Calculated properties

Na₂LiSnBr₆ (R3, rhombohedral) by r2SCAN+rVV10 → calculated smallest direct gap 0.42 eV, bandgap calculated with spin–orbit coupling (SOC) 0.32 eV
FeWO₃F₂ (Cmcm, orthorhombic) by HSE06 → calculated smallest direct gap 2.46 eV, bandgap calculated with spin–orbit coupling (SOC) 2.43 eV
ordered Mg₀.₅Cd₀.₅Te (I-42d, tetragonal) by HSE06 → calculated smallest direct gap 2.39 eV
caesium antimony iodide (P-3m1, trigonal), at the r2SCAN+rVV10 geometry by CAM-B3LYP → calculated smallest direct gap 4.08 eV
AgCdInSe₃ (Cm, monoclinic) by HSE06 → calculated smallest direct gap 0.74 eV
Fe2Se3S (Pm) by HSE06 → calculated smallest direct gap 1.99 eV, bandgap calculated with spin–orbit coupling (SOC) 1.60 eV
cubic BaF2 (Fm-3m) by HSE06 → calculated smallest direct gap 8.87 eV [measured: smallest direct gap = 11.0 eV (far-UV reflectance)]
GdBrF (P6₃mc, hexagonal) by HSE06 → calculated smallest direct gap 2.28 eV